First-principles data

| Compound | Symmetry | System | Functional | Remark | Result | lab value |
|---|---|---|---|---|---|---|
| NbW2 | I4/mmm | - | PET-OMAD-S (machine-learned potential) | without LO-TO splitting | highest phonon wavenumber at q = 0 (without LO–TO splitting) 227 cm^-1 | - |
| alpha-tungsten diphosphide | - | - | PBEsol | - | λ × mean-squared phonon energy 292 meV²; logarithmic average phonon frequency ω_log 24.3 meV | - |
| ZrHf₂O₆ | Immm | - | PBEsol | - | lowest optical phonon frequency at Γ (imaginary shown as negative) 95.89 cm^-1 | - |
| ThLiSi | P6̄2m | - | r2SCAN | the magnetic order is undecided | net magnetization 0.09 μB per atom | - |
| DyBaS₂ | Fd3̄m | - | PBEsol | - | ρ 6.08 g cm⁻³; density of states at the Fermi level 0.35 per eV per atom | - |
| BeTa₃B₈ | Fmm2 | - | r2SCAN | - | ρ 9.92 g cm⁻³; energy relative to competing phases 108 meV atom⁻¹; cohesive energy Ec 6.94 eV/atom; density of states at the Fermi level 0.19 per eV per atom | - |
| ScB2C2 | P4/mbm | - | PET-OMAD-S (machine-learned potential) | - | isotropic shear modulus μ (Hill approximation) 117.9 GPa; Hill-averaged Young's modulus 292.9 GPa; C11 558.9 GPa; C12 264.1 GPa; C13 27.82 GPa; C33 225.9 GPa | - |
| CdBaLi₂As₂ | P3m1 | - | r2SCAN | - | ρ 4.99 g cm⁻³; cohesive energy Ec 2.93 eV/atom | - |
| LaYO₃ (lanthanum yttrium oxide) | P3m1 | at p = 1.5 GPa | r2SCAN | - | theoretical band gap 4.54 eV | - |
| ThRu2Si2 | I4/mmm | - | PBEsol | - | formation enthalpy -0.96 eV/atom | - |
| Sc₂CsSe₆ | Immm | - | r2SCAN | - | average volume per atom 28.4 Å³/atom | - |
| WSSe | - | sheet, uniaxial strain of +3% in the sheet plane, transverse to the shortest primitive vector, no Poisson relaxation | RPBE | - | directionally averaged hole effective mass (harmonic mean) 0.408 m_e | - |
| HfSiC2 | P3m1 | - | LDA | doubtful | mean electronic dielectric constant ε∞ 12.16; mean long-wavelength refractive index 3.488 | - |
| WTa₄Te₂ | I4/mmm | - | r²SCAN+rVV10 | - | net magnetization 0.00 μB per atom | - |
| rock-salt sodium bromide | Fm3̄m | ε_biax = -1.5% in the (110) plane | PBEsol | - | lowest optical phonon frequency at Γ (imaginary shown as negative) 135.7 cm^-1 | - |
| BiCuRb₂ | Cmcm | - | HSEsol | - | net magnetization 0.00 μB per atom | - |
| VZr2N3 | P-3m1 | - | LDA+SOC | doubtful | DOS within ~0.2 eV of EF 0.505 states/eV per atom | - |
| PbBi2O4 | P-1 | - | r²SCAN+rVV10 | - | ρ 8.66 g cm⁻³; cohesive energy Ec 4.07 eV/atom | - |
| GaSb, doped with 10^17.6 cm⁻³ Zn, grown at 500 °C with anion share 0.55 | - | - | r²SCAN | - | log10 p (cm^-3) 17.84; dopant chemical potential relative to saturation -0.971 eV | - |
| rock-salt lanthanum arsenide | - | - | PBEsol, quasi-harmonic to first order | - | PBEsol mean coefficient of linear thermal expansion (CLTE) between 300 and 1000 K 9.7 ×10⁻⁶ K⁻¹; average linear thermal expansion coefficient at room temperature (PBEsol) 9.5 ×10⁻⁶ K⁻¹; mode-averaged Grüneisen parameter at room temperature calculated with the PBEsol functional 1.42; (∂P/∂T)_V at room temperature from PBEsol 2.01 MPa/K | - |
| Nb₂BiKO₇ | P1 | - | HSE06 | - | formation enthalpy -2.34 eV/atom | - |
| CrMn₃O₆ | Ibca | - | r²SCAN+U | - | ρ 4.98 g cm⁻³; energy relative to competing phases 40 meV atom⁻¹; density of states at the Fermi level 0.03 per eV per atom | - |
| Mo₃Mn₂O₈ | P3m1 | - | r2SCAN | - | max. atomic moment 4.19 Bohr magnetons; volume magnetization μ0M 0.00 T; E(lowest non-FM order) − E(FM) -49 meV per magnetic atom | Mo3Mn2O8 (P63mc): ordered moment = 4.2 μB (for Mn, 2 K, neutron powder diffraction) |
| FeKSe₂ | C2/c | - | r2SCAN | - | formation enthalpy -0.93 eV/atom | - |
| Mo₂WTa | Fm3̄m | - | r2SCAN | - | lowest optical phonon frequency at Γ (imaginary shown as negative) 165.7 cm^-1; EPC constant λ 0.241; mean free path of electrons at room temperature 18.54 nm | - |
| Tl2CdSnTe4 | I-42m | - | r²SCAN+rVV10 | without LO-TO splitting | highest phonon wavenumber at q = 0 (without LO–TO splitting) 191 cm^-1 | - |
| rock-salt strontium sulfide | Fm3̄m | - | PBE | - | average volume per atom 27.8 Å³/atom | volume = 27.14 Å³/atom (diffraction) |
| Li₂CO₃ (lithium carbonate) | Cc | - | r2SCAN | - | energy relative to competing phases 44 meV atom⁻¹ | - |
| NaRbO | Pnma | - | r²SCAN+rVV10 | - | ρ 4.01 g cm⁻³; energy relative to competing phases 40 meV atom⁻¹; cohesive energy Ec 2.83 eV/atom | - |
| Ba₂TlTeO₆ | Fm3̄m | wavelength: 633, thickness: 200 | PBEsol | - | lowest principal plasma energy 3.31 eV; spectral width of the transparent region above the lowest plasmon frequency 0.01 eV; reflectivity at 633 nm 6 %; −ε1/ε2 at 633 nm 0.00; CIE L* 32; CIE a* -1 | - |
| Cs₃TeI | P2₁/m | - | r²SCAN+rVV10 | - | net magnetization 0.00 μB per atom | - |
| rock-salt magnesium selenide | - | uniaxial [110] strain of +3% | HSE06@PBE | - | theoretical smallest direct gap 3.256 eV | unstrained MgSe (zinc blende, F-43m): band gap = 4.05 eV (300 K) |